Computed values

1. Mo$_2$Te$_3$Se (R3m, no. 160): r²SCAN+rVV10 cell volume per atom 24.6 Å^3/atom
2. KCoO3 (Pm-3m): DFT-r2SCAN cell volume per atom 11.0 Å^3/atom
3. TlCrO$_2$ (R-3m, no. 166): r²SCAN+U+rVV10 cell volume per atom 12.9 Å^3/atom
4. hexagonal diamond silicon, +1% biaxial strain in the (0001) plane: SCC-DFTB (tight binding) cell volume per atom 20.7 Å^3/atom [expt.: unstrained Si (Fd-3m): volume 20.02 Å³/atom (diffraction)]
5. potassium sulfide (Fm-3m, no. 225): PBE+D3(BJ) cell volume per atom 33.0 Å^3/atom [expt.: volume 33.65 Å³/atom (diffraction)]
6. Sr2Ac6O11 (R-3m): DFT-r2SCAN cell volume per atom 18.3 Å^3/atom
7. B$_3$O$_3$N (R32, no. 155): DFT-r2SCAN cell volume per atom 9.5 Å^3/atom
8. Na$_6$CuAgO$_4$ (R-3, no. 148): DFT-PBE cell volume per atom 15.9 Å^3/atom
9. NaGaI$_4$ (Pc, no. 7): r²SCAN+rVV10 cell volume per atom 41.1 Å^3/atom
10. V3PN (Cmcm): DFT-r2SCAN cell volume per atom 11.0 Å^3/atom
11. ZnSiN2 (P3m1), +1% biaxial strain in the (10-10) plane: DFT-PBEsol cell volume per atom 10.6 Å^3/atom
12. bcc tungsten, -2% biaxial strain in the (001) plane: PET-OMAD-S (machine-learned potential) cell volume per atom 15.4 Å^3/atom [expt.: unstrained W (Im-3m): volume 15.85 Å³/atom (diffraction)]
13. Hg$_2$FeWO$_6$ (P1, no. 1): r²SCAN+U cell volume per atom 15.2 Å^3/atom
14. CuAu-ordered AlGaAs$_2$: PET-OMAD-S (machine-learned potential) cell volume per atom 22.8 Å^3/atom
15. bcc barium: PET-OMAD-S (machine-learned potential) cell volume per atom 57.9 Å^3/atom [expt.: volume 63.44 Å³/atom (300 K, diffraction)]
16. wurtzite GaN (P63mc): DFT-r2SCAN cell volume per atom 11.4 Å^3/atom [expt.: volume 11.52 Å³/atom (diffraction)]